| Formula | Space group | Case | Method | Remark | Result | expt. |
|---|---|---|---|---|---|---|
| W2AlC | P63/mmc | - | SevenNet-0 (machine-learned potential) | - | volume 13.4 Å³/atom | - |
| cubic Au3Er3Sb4 | I-43d | at 600 K | r²SCAN | - | lattice thermal conductivity 0.63 W/(m K); isotopically pure lattice thermal conductivity 0.65 W/(m K); lattice thermal conductivity in 100 nm grains 0.51 W/(m K); lattice thermal diffusivity 0.37 mm²/s; isochoric heat capacity 1.73 MJ/(m³ K); heat capacity weighted anharmonic linewidth percent of frequency 3.8 | - |
| tetragonal AgNi3Si4Y2 | P-4m2 | - | r²SCAN | - | mean Bader basin volume (Y) 14.5 Å³; mean Bader basin volume (Ni) 15.0 Å³; mean Bader basin volume (Ag) 18.3 Å³; mean Bader basin volume (Si) 15.7 Å³ | - |
| TiSeS | R3m | - | r2SCAN+rVV10 | - | nearest neighbours (Ti–S) 2.41 Å; nearest neighbours (Ti–Se) 2.56 Å | - |
| ReO3-type aluminium trifluoride | - | - | r²SCAN | - | calculated band gap 8.66 eV | AlF3 (R-3c): band gap 11.0 eV (approximate value) |
| tetragonal AlBiHfPt2Zr | I-4 | +2% uniaxial strain along [001], other dimensions held | HSE | - | calculated band gap 1.18 eV | - |
| hcp Cu | P63/mmc | - | ADP (force field) | without LO-TO splitting | highest zone-center phonon 263 cm-1 | - |
| tetragonal CoNi4RhSi6 | I4/mmm | - | GGA-PBEsol | doubtful: the cell and its end members may not have kept one structure | energy of mixing from CoNi2Si3 and RhNi2Si3 in the P4/mmm structure 17.21 meV/atom | - |
| Sc3Ti | P63/mmc | - | r²SCAN | - | electrons outside the atoms per formula unit 0.05 | - |
| Nb0.5Cr0.5B2 | P6/mmm | random alloy | r²SCAN | - | mean sizes of spin moments in atomic spheres (Cr) 2.28 μB; mean sizes of spin moments in atomic spheres (Nb) 0.06 μB | - |
| triclinic CdCON2H4Cl2 | P-1 | - | r2SCAN+rVV10 | - | distance to the next valence band 0.01 eV | - |
| orthorhombic Ag2CrFSe2 | Pmmn | - | r²SCAN | - | volume 18.4 Å³/atom | - |
| VOF3 | P21/c | - | r2SCAN+rVV10 | - | percent change of axes for 1 percent of volume (a) 0.28; percent change of axes for 1 percent of volume (b) 0.13; percent change of axes for 1 percent of volume (c) 0.61 | - |
| hexagonal As7Co12Nb2 | P-6 | - | r²SCAN | - | magnetisation 0.48 T; spin polarisation at Fermi level -34 % | - |
| orthorhombic HIrS2 | Pmn21 | - | r2SCAN+rVV10 | doubtful: it includes the strain energy of another functional's geometry | formation energy -0.41 eV/atom | - |
| hafnium zirconate (HfZrO4) | Pc | complex formed by the oxygen self-interstitial and the oxygen self-interstitial, an ordered alloy | HSE | O_i–O_i(-4) may not be converged | metastable transition level above valence band (-3/-4) 1.68 eV; metastable transition level below conduction band (-3/-4) 3.91 eV | - |
| tetragonal BaF5IPb2 | P4/nmm | - | HSE | - | electronic permittivity 3.69; refractive index 1.92; birefringence 0.129; reflectance below the gap 0.100; electronic polarisability 20.7 Å³ per formula unit | - |
| tetragonal Cu2LaY2 | P4/mbm | - | r²SCAN | - | states at the Fermi level per eV per atom of its element (La 5d) 1.84; states at the Fermi level per eV per atom of its element (La 4f) 0.18; states at the Fermi level per eV per atom of its element (Y 4d) 1.36; states at the Fermi level per eV per atom of its element (Cu 3d) 0.12 | - |
| KGdS2 | R-3m | - | GGA-PBEsol | - | largest spin moment on one atom 6.776 μB | - |
| monoclinic C8H7BrO3 | C2/c | - | r2SCAN+rVV10 | - | electrons per atom (filled shells, C 2p) 2.6; band centre from the valence band top (filled shells, C 2p) -5.35 eV; electrons per atom (filled shells, H 1s) 0.6; band centre from the valence band top (filled shells, H 1s) -6.06 eV; electrons per atom (filled shells, O 2p) 4.5; band centre from the valence band top (filled shells, O 2p) -4.70 eV | - |
| monoclinic Ba(BrO3)2·H2O | C2/c | - | r²SCAN | - | mean Bader charge (Ba) 1.72 e; mean Bader charge (H) 0.62 e; mean Bader charge (Br) 2.13 e; mean Bader charge (O) -1.03 e | - |
| orthorhombic B5IMg8N10 | Imma | nitrogen monovacancy, site 16j at 0.14 0.04 0.65 | DD-RSH-CAM | further charges may be stable | transition level above valence band (+1/0) 4.59 eV; transition level below conduction band (+1/0) 0.77 eV; transition level above valence band (0/-1) 5.25 eV; transition level below conduction band (0/-1) 0.12 eV | - |
| orthorhombic AlInN2(010) [wurtzite (10-10)] with a cubic SrHg(111) overlayer | - | - | r2SCAN+rVV10 | - | shortest distance across 2.42 Å; interface dipole -1.38 eV | - |
| orthorhombic zinc monoantimonide | - | - | r²SCAN | - | gap slope with pressure 25.2 meV/GPa; calculated gap slope with log volume -1.40 eV; calculated least direct gap slope with log volume -2.71 eV; hydrostatic bulk modulus 55.4 GPa | bulk modulus 54.8 GPa (roughly, at 300 K, from ultrasonic elastic constants) |
| ferroelectric LiNbO3 | R3c | Ru on Nb's site | HSE | further charges may be stable | emission width at 300 K (hole capture at charge -1) 0.66 eV | - |
| orthorhombic AlTi4Zn3 | Pmmm | - | r²SCAN | - | bulk modulus 115 GPa | - |
| crystalline MoC on amorphous HfO2 with 4.5 O/nm² between them | - | - | r2SCAN with HSE06 band edges | a learned potential made the glass; doubtful | hole barrier 3.787 eV | - |
| Al2InGaN4 | Amm2 | - | GGA-PBEsol | - | lowest optical phonon at the zone centre (negative if imaginary) 110.3 cm⁻¹ | - |
| rhombohedral BiMgO3 | R-3 | - | r²SCAN | - | energy above hull 99 meV/atom; cohesive energy 4.26 eV/atom; density 6.94 g/cm³; formation energy with spin-orbit coupling -1.655 eV/atom | - |
| La2Ag6Al9 | P6/mmm | - | r²SCAN | - | plasma frequency 3.64 eV; rms Fermi velocity 6.08 ×10⁵ m/s; resistivity times mean free path 23.8 ×10⁻¹⁶ Ω m²; lowest plasma frequency 3.57 eV; highest plasma frequency 3.79 eV; resistivity times mean free path along best axis 22.4 ×10⁻¹⁶ Ω m² | - |
| tetragonal nickel(II) chromite | - | - | r2SCAN+U | - | electron density of states mass 3.0 m_e; effective density of conduction states at 300 K 1.3e+20 per cm³; distance to the next conduction band of its spin 0.06 eV; distance to the conduction bottom of the other spin 0.90 eV; hole mass 2.5 m_e; hole density of states mass 1.7 m_e | - |
| tetragonal Ba2GaPd4Sb3 | P-4m2 | - | r²SCAN | - | states at the Fermi level 0.56 per eV per atom | - |